r2SCANh gives Rb24La7ReO24 (space group Pm, no. 6) a heat of formation of -1.89 eV per atom.
DFT-r2SCAN predicts that Fe2Rh (space group P-3m1) has a heat of formation of -0.19 eV per atom.
As measured, RbI (Fm-3m) has a formation enthalpy of -330 kJ/mol (298 K, thermochemical table). MS2 gives rock-salt RbI (space group Fm-3m, no. 225) a heat of formation of -1.58 eV per atom.
DFT-r2SCAN predicts that Sc4Ru2In5 (space group P2/m, no. 10) has a heat of formation of -0.50 eV per atom.
DFT-r2SCAN predicts that LiGe (space group P4/mmm) has a heat of formation of -0.26 eV per atom.
DFT-PBEsol gives Li4Mg2Cd2BiSb3 (space group Fmm2, no. 42) a heat of formation of -0.43 eV per atom.
DFT-r2SCAN predicts that Mn4Ge (space group I4/m) has a heat of formation of -0.13 eV per atom.
DFT-r2SCAN predicts that Ce2FeO5 (space group Pnma, no. 62) has a heat of formation of -3.09 eV per atom.
RPA@r2SCAN gives HfTa2C2 (space group Immm, no. 71) a heat of formation of -0.76 eV per atom.
r2SCAN+rVV10 gives C11H9FN2O2 (space group P-1) a heat of formation of -0.27 eV per atom.
DFT-r2SCAN predicts that Y12Pd6Al (space group Im-3, no. 204) has a heat of formation of -0.62 eV per atom.
DFT-PBEsol gives Au3PdSn3 (space group R-3, no. 148) a heat of formation of -0.16 eV per atom.